Calculated properties

Li(Ca) in CaMgP2O7 [P-1, triclinic] was studied in r²SCAN with HSE06 band edges (remark: further charges may be stable), where its charge-state transition level (0/-1) referenced to the VBM equals 1.83 eV and its charge-state transition level (0/-1) under the CBM equals 5.39 eV.
The (100) surface plane of RhPd3Si8 (rhodium palladium silicide) [Pm-3m, cubic] was studied in DFT (r2SCAN), where its WF equals 4.43 eV.
Within r²SCAN+rVV10, MgZn3N2I2 [Pbca, orthorhombic] (temperature: 300) is found to have a four-phonon scattering rate of heat-carrying phonons normalized to their total rate at 300 K (Boltzmann equation, r2SCAN functional) of 20.2 % and a phonon mean-free-path at a normalised accumulated thermal conductivity of 0.5 at 300 K (Peierls–Boltzmann equation, r²SCAN) of 2.2 nm.
C13H21BrN2O [P-1] was studied in r²SCAN+rVV10, where its shortest H–O distance equals 0.97 angstrom, its shortest C–H distance equals 1.08 angstrom, its shortest C–N distance equals 1.33 angstrom and its shortest H–Br distance equals 2.38 angstrom.
In experiments on CsO2 (I4/mmm), the formation enthalpy is -141.46 kcal/mol for Cs2O4. tetragonal CsO2 [I4/mmm, tetragonal] was studied in MACE-MPA-0 (a learned potential that was trained on PBE), at its own relaxed structure and not DFT's, where its E_f equals -0.81 eV atom⁻¹.
In the lab, Y2O3 (Ia-3) shows a shear modulus of 65 GPa and a Young's modulus of 175 GPa (298 K). cubic Y2O3 [Ia-3] was studied in DFT (r2SCAN), where its shear modulus μ equals 66 GPa and its Young modulus equals 173 GPa.
MgGeF6 [R-3] was studied in DFT (r2SCAN), where its vibrational free energy F_vib at T = 50 K equals 63 meV per atom, its vibrational free energy F_vib at T = 100 K equals 61 meV per atom, its vibrational free energy F_vib at T = 200 K equals 52 meV per atom, its vibrational free energy F_vib at T = 298 K equals 35 meV per atom, its vibrational free energy F_vib at T = 600 K equals -53 meV per atom and its vibrational free energy F_vib at T = 1000 K equals -226 meV per atom.
Within hybrid DFT (HSE06), Mg4NiMn3O8 (magnesium nickel manganese oxide) [C222, orthorhombic] is found to have a maximum local magnetic moment of 4.24 μ_B, a J_s of 0.00 T and an energy by which FM order is favored over the best competing order of -34 meV per magnetic atom.
Li(Sr) in BaSr2F6 (barium strontium fluoride) [I4/mmm, tetragonal] (in the growth limit that most favours this defect) was studied in r²SCAN with HSE06 band edges (remark: further charges may be stable), where its E_form (E_F at midgap) equals -0.11 eV.
HgCdTe2 (mercury cadmium telluride) [Pmn21, orthorhombic] (300 K) was studied in r²SCAN+rVV10, where its median phonon MFP for thermal transport equals 7.8 nm, its median phonon group velocity (heat-carrying modes) equals 1.2 km/s and its median relaxation time of heat-carrying phonons equals 5.9 ps.
Within HSE12, Pt2Ag intermetallic [P-3m1, trigonal] is found to have a computed energy band gap of 0.00 eV.
Within DFT (r2SCAN), the (010) surface plane of SrCa3Lu8O16 (strontium calcium lutetium oxide) [Pmn21, orthorhombic] is found to have a surface IP of 5.48 eV.
CsAgPSe3 [P21/c, monoclinic] was studied in r²SCAN+rVV10 shifted to the HSE06 gap, where its index of refraction at 589 nm for light polarized 54° from the c-axis equals 2.41, its refractive index n_b at 589 nm equals 2.55 and its index of refraction at 18° to the a-axis for a wavelength of 589 nm equals 2.61.
Within DFT (r2SCAN), BaCaAu2Zn2 intermetallic [P-3m1, trigonal] is found to have a CIE L* of 81, an a* of 1, a CIE 1976 b* coordinate of -4 and a chroma C* of 4.
Within DFT (r2SCAN), TiPt6Zn intermetallic [P4/mmm, tetragonal] is found to have a bare plasma frequency ω_pl of 4.50 eV, an rms band velocity at the Fermi level of 4.16 ×10⁵ m/s, a product of electrical resistivity ρ and carrier mean free path λ of 11.0 ×10⁻¹⁶ Ω m², a lowest Drude plasma frequency of 4.28 eV, a largest principal plasma frequency of 4.61 eV and a product of resistivity and electron mean free path along the most favourable axis of 10.7 ×10⁻¹⁶ Ω m².
Within DFT (r2SCAN), HoNiAl4 intermetallic [Cmcm, orthorhombic] is found to have a mean Bader atomic volume of holmium of 16.7 Å³, a mean Bader atomic volume of nickel of 27.6 Å³ and a mean Bader atomic volume of aluminum of 14.2 Å³.
Experimentally, Sb4Te3 (R-3m) has a = 4.275, c = 83.564 Å (293 K, diffraction). Sb4Te3 [R-3m] was studied in r²SCAN+D3(BJ), where its unit-cell parameter a equals 4.300 angstrom, its unit-cell edge length c equals 84.05 angstrom, its theoretical density equals 6.439 g/cm³, its average nearest-neighbor distance ⟨d_NN⟩ equals 3.000 angstrom, its shortest center-to-vertex distance in the Te coordination polyhedron equals 2.998 angstrom and its distance from tellurium to the furthest atom in its first coordination sphere equals 3.170 angstrom.
Within r²SCAN+rVV10, tantalum nitride (11-20) (P-6m2) on tetragonal tantalum dioxide (100), coincidence cell 2 is found to have a work of interfacial separation of 2.73 J/m^2, a shortest distance across the interface of 2.08 angstrom and a Φ(TaN) − Φ(TaO2) of 0.295 eV.
Within r²SCAN + spin-orbit coupling, valence-band holes in YbCuSb (ytterbium copper antimonide) [P63/mmc, hexagonal] (remark: The undoped crystal's own electrons and holes change the coefficient by 10 μV/K or more up to 10²¹ per cm³ at 300 K, up to 10²¹ at 600 K and up to 10²¹ at 900 K, and the second set's often at heavier doping and lower temperature too. Those values, of which some even have their sign reversed, hang on the overlap, and on giving electrons and holes the same relaxation time. r2SCAN can close a real gap) is found to have a thermopower at 900 K for a doping level of 1e+18 cm⁻³ of -80 μV/K, a thermopower at 900 K for a doping level of 1e+19 cm⁻³ of -80 μV/K, a thermopower at 900 K for a doping level of 1e+20 cm⁻³ of -80 μV/K and a thermopower at 900 K for a doping level of 1e+21 cm⁻³ of -84 μV/K.
RbNaPbO3 (rubidium sodium lead oxide) [P21/m, monoclinic] was studied in DD-r²SCANH with spin-orbit coupling, where its excess of the smallest direct bandgap over the fundamental bandgap at the DD-r2SCANH level equals 0.05 eV.
Within r²SCAN+rVV10, CsGdZnPo3 [Cmcm, orthorhombic] is found to have a convex hull distance ΔE_hull of 0.0 meV per atom, a cohesive energy per atom of 3.39 eV atom⁻¹, a theoretical density of 7.14 g/cm³ and a formation energy with SOC of -0.951 eV atom⁻¹.
Within r²SCAN+rVV10, monolayer MoSSe (S side down) on Rh(100) is found to have an energy per unit area to separate the interface into unrelaxed slabs of 1.986 J/m^2, an equilibrium interlayer distance d_eq of 2.037 angstrom, a contact work function of 5.197 eV and a ΔE_vac on adding the sheet of -0.833 eV.
TlAgMgF6 (thallium silver magnesium fluoride) [P42nm, tetragonal] was studied in DFT (r2SCAN), where its hole effective mass in the ab plane equals 3.1 m_e.
Within r²SCAN+rVV10, Sn4Te5 (tin telluride) [P-3m1, trigonal] is found to have a shortest Sn–Te distance of 2.96 angstrom.
C14H14O2Se [P-1, triclinic] was studied in r²SCAN+rVV10, where its mean net atomic charge of C from Bader analysis equals 0.09 e, its mean net atomic charge of H from Bader analysis equals 0.06 e, its mean net atomic charge of O from Bader analysis equals -1.20 e and its mean net atomic charge of Se from Bader analysis equals 0.25 e.
Ag2Sb3S6 [C2/m, monoclinic] was studied in DFT (r2SCAN), where its unscreened free-carrier plasma energy ħω_p equals 2.77 eV, its lowest unscreened intraband plasma energy over electric-field directions equals 2.45 eV, its first (lowest) plasmon energy equals 0.83 eV, its photon-energy span of the clear window above the plasmon equals 0.00 eV, its solar absorptivity of the opaque material equals 60 % and its visible transmittance T_vis at a film thickness of 10 nm equals 31 %.
Within DFT (LDA), Cu5Sn intermetallic [C2/m, monoclinic] is found to have an electronic density of states near the Fermi level (within about 0.2 eV) of 0.261 states/eV per atom.
Within hybrid DFT (HSE06), ScAlCO [P63mc, hexagonal] is found to have a computed energy band gap of 2.21 eV.
Sr6CaMg5 intermetallic [Cmmm, orthorhombic] was studied in DFT (r2SCAN), where its mean Bader atomic volume of strontium equals 26.8 Å³, its mean Bader atomic volume of calcium equals 30.7 Å³ and its mean Bader atomic volume of magnesium equals 55.0 Å³.
MgPt2In4 intermetallic [R-3m, rhombohedral] was studied in DFT (r2SCAN), where its shear modulus μ equals 23.4 GPa, its Young modulus equals 63.1 GPa, its Poisson's ratio (μ) equals 0.35, its theoretical density equals 9.07 g/cm³, its B equals 70.7 GPa and its elastic anisotropy index Aᵁ equals 0.58.
Within BLYP, NaTe (sodium telluride) [R3m, rhombohedral] (remark: doubtful: the gap is so narrow that the bands may be crossed or inverted) is found to have a computed min. direct gap of 0.034 eV.
The (001) surface plane of CuIn2AsS2 [I-4m2, tetragonal] (a half layer of Cu termination above S) was studied in DFT (r2SCAN), where its half the trace of the surface stress tensor (tensile positive) equals -0.2 N/m.